* Bi2WO6 (bismuth tungstate) [Aea2], P = 2 GPa: r²SCAN V/N 13.6 Å3/atom [experiment: Bi2WO6 (Pca21) at ambient pressure: volume = 13.53 Å³/atom (296 K, diffraction)]
* Mg4SiS6 [Cc]: r²SCAN second-order elastic constant C46 0.8 GPa
* AlTa6C3S6 [C2/m]: r²SCAN second-order elastic constant C44 65.6 GPa, second-order elastic constant C55 68.9 GPa, second-order elastic constant C66 106 GPa, second-order elastic constant C15 15.2 GPa, second-order elastic constant C25 -8.8 GPa, second-order elastic constant C35 0.9 GPa
* La6Sb3As2P [C2/m], 121Sb Mössbauer resonance: r²SCAN+rVV10 average isomer shift relative to InSb 1.00 mm/s
* Pt7In [Fm-3m]: r²SCAN with the coupling to phonons electronic heat capacity coefficient γel (r2SCAN functional) 35.12 mJ/(mol K²)
* gadolinium vanadium oxide (Gd5V2O12) [C2]: r²SCAN+U V/N 13.3 Å3/atom
* Pnma SrHfO3(010) on P-4m2 AlInAs2(001) [zincblende (100)]: r²SCAN+rVV10 work per unit area to separate the interface into two free surfaces 1.24 J/m², d_min (film–substrate) 2.12 angstrom, interface dipole potential -0.453 eV
* YSiF7 [P21]: r²SCAN percent a-axis strain at 1% volumetric strain 0.06, per cent change in b-axis length for a unit-cell volume change of 1 per cent 0.68, percent c-axis strain at 1% volumetric strain 0.30